Computed values

According to DD-r²SCANH with spin-orbit coupling, gamma-CuI [F-43m] (on the r2SCAN+rVV10 structure) has a calculated lowest direct bandgap of 2.91 eV. Measurements on it find a band gap of 2.95 eV. At the r²SCAN level, NbZrYO₆ [P2/c, #13] shows a calculated density of 5.70 g cm⁻³ and a cohesive energy of 7.23 eV per atom. According to r²SCAN+rVV10, NaLiGa2Cl8 [I-4m2] has an energy separation between the two highest valence bands of 0.00 eV. According to r²SCAN with HSE06 band edges, a crystalline Ni₃Ta/Al₂O₃ gate stack (remark: a learned potential made the glass; doubtful) has a Schottky barrier to the valence band of 3.96 eV. According to r²SCAN, intrinsic part, bands filled at 300 K, TcZr₄ [I4/m, #87] has a r²SCAN intrinsic SHC for a spin current polarized along its flow direction of 66 ħ/e S/cm and a r2SCAN SHC of -43 ħ/e S/cm. According to r²SCAN, ZnAgCaF₆ [P4₂nm, #102] has a mean Ag spin magnetic moment including the spin polarization it induces of 1 μ_B. At the r²SCAN level, La2CuZn4Al3 [P-4m2] shows a maximum ρλ over the transport axes of 20.0 ×10⁻¹⁶ Ω m². At the r²SCAN+rVV10 with HSE06 band edges level, the cubic SrSe (100)/orthorhombic Zn₂SnO₄ (001) [spinel (100)] interface shows an Ev(SrSe) - Ev(Zn₂SnO₄) of 1.66 eV and an Ec(SrSe) - Ec(Zn₂SnO₄) of 1.78 eV. At the r²SCAN level, Al₅Ni₂V [I4/mmm, #139] shows a perceptual lightness L* of 78, a colour parameter a* of 0.00, a yellowness (b*) of 3 and a chroma (C*ab) of 3. At the r²SCAN+rVV10 shifted to the HSE06 gap level, MoSeS [P-3m1] shows a calculated excess of the optical onset over the energy gap of 0.70 eV, a direct absorption onset at α = 10 μm⁻¹ of 2.09 eV and an ideal solar cell efficiency for a 0.5 μm thick absorber with direct absorption only of 13.4 %. According to r²SCAN+rVV10, a (110) slab of Al₂SeS₂ [I4₁md, #109] (Al-terminated, with half a plane of S and Se beneath) has a calculated surface band gap of 3.18 eV. According to r²SCAN, SrGe₂F₁₁ [Ima2, #46] has a ΔE_hull of 67 meV per atom, a cohesive energy of 4.12 eV per atom and a calculated density of 3.22 g cm⁻³.